First-principles data

## Gd2Sc2Ge2C [I4/mmm]
DFT-r2SCAN results
quadrupole coupling size (Sc): 61.8 MHz
highest NQR line (Sc): 13.3 MHz
field gradient Vzz (Ge): -1.95 ×10²¹ V/m²
field gradient's asymmetry (Ge): 0.07
quadrupole coupling size (Ge): 9.27 MHz
highest NQR line (Ge): 1.54 MHz

## BaLa2O4 [Fd-3m], Cl_O
r²SCAN with HSE06 band edges results
remark: further charges may be stable
unpaired electrons (charge +1): 0.00
unpaired electrons (charge 0): 1

## Sc2Hf3N4 [P-3m1]
r²SCAN with the coupling to phonons results
Sommerfeld coefficient γ in r2SCAN: 10.03 mJ/(mol K²)

## InAsS3 [Cmc21], F on S's site, site 4a at 0 0.41 0.32, in the growth that favours it most
r²SCAN+rVV10 with HSE06 band edges results
formation energy with Fermi level in mid gap: 0.46 eV

## tungstic oxide (WO3) [P-421m]
r²SCAN+SOC results
valence spin splitting: 0.00 meV
conduction spin splitting: 0.00 meV

## VCo8 [I4/mmm], (110) surface, t_film = 20.9 Å
MEAM (force field) results
surface energy: 2.2 J/m²

## Hf4Bi3 [I-43d]
DFT-r2SCAN results
formation energy: -0.1 eV per atom

## Sc3HfNi8 [R3m]
DFT-r2SCAN results
plasma frequency: 2.82 eV
rms Fermi velocity: 2.19 ×10⁵ m/s
resistivity times mean free path: 16.0 ×10⁻¹⁶ Ω m²
lowest plasma frequency: 2.51 eV
highest plasma frequency: 2.96 eV
resistivity times mean free path along best axis: 14.9 ×10⁻¹⁶ Ω m²

## Bi2Se3 [R-3c], (0001) surface, 9.7 Å film
HSEsol results
surface ionization energy: 5.2 eV

## Pd2PtAl [P4/mmm]
DFT-r2SCAN results
formation energy: -0.6 eV per atom

## Ce6CO5 [C2/m]
DFT-r2SCAN results
resistivity times mean free path along worst axis: 22.3 ×10⁻¹⁶ Ω m²

## rutile stannic oxide [P42/mnm], C_i diffusion, net charge +4
DFT-r2SCAN results
migration barrier (along [0 0 1]): 1.00 eV
upper bound on the migration barrier (in all three dimensions): 2.03 eV

## C4H20I8N2O4Sb2 [P21/c]
r²SCAN+rVV10 shifted to the HSE06 gap results
calculated onset above band gap: 0.04 eV
onset of direct absorption at 10 per μm: 2.83 eV
direct absorption at 589 nm: 0.00 per μm
efficiency of an ideal solar cell 0.5 μm thick by direct absorption: 9.7 %

## Sc3Zn11 [Immm]
DFT-r2SCAN results
interband ε2 (0.5 eV): 85
interband ε2 (0.75 eV): 56
interband ε2 (1 eV): 48
interband ε2 (1.25 eV): 35
interband ε2 (1.5 eV): 21
interband ε2 (2 eV): 15

## BaPt6P2 [Pa-3]
r²SCAN, for the best-conducting or the mean polarisation results
remark: above a zero of ε1 at 0.96 eV that is too damped to count
energy of the lowest plasmon for the best-conducting or the mean polarisation: 23.55 eV

## Hf2TiTe6 [C2/m]
r²SCAN+rVV10 results
volume: 30 Å³ per atom

## ScHfZnCd [P4mm], in the ScHfZnIn lattice
DFT-r2SCAN results
calculated band gap: 0.0 eV

## cubic perovskite cesium magnesium trichloride
DFT-HSE06 results
calculated band gap: 5.5 eV
measured: CsMgCl3 (P63/mmc): band gap 8.5 eV

## silver tetrathiophosphate (Ag3PS4) [Pmn21], O_S, on the 2a site, fractional coordinates 0, 0.81, 0.16
DFT-HSE06 results
transition level above valence band (0/-2): 1.99 eV
transition level below conduction band (0/-2): 0.25 eV

## ZrAl3-type Pd3In [I4/mmm]
DFT-r2SCAN results
resistivity at 300 K: 9 μΩ cm

## Li4IrTcO6 [C2]
DFT-r2SCAN results
mean Bader charge (Li): 0.90 e
mean Bader charge (Ir): 1.51 e
mean Bader charge (Tc): 2.08 e
mean Bader charge (O): -1.20 e

## LaIrPtGe2 [P4/nmm]
DFT-r2SCAN results
reflectance (450 nm): 46 %
reflectance (550 nm): 46 %
reflectance (633 nm): 47 %
reflectance (650 nm): 49 %

## In3BiTe4 [Pmmn], Pb_In (site 2 of 2), 1 of 12 replaced
DFT (LDA) results
density of states within about 0.4 eV of the Fermi level: 0.453 states/eV per atom

## Ca6Ag16N [Im-3m]
DFT-r2SCAN results
permittivity at 633 nm (ε1): -14
permittivity at 633 nm (ε2): 9.1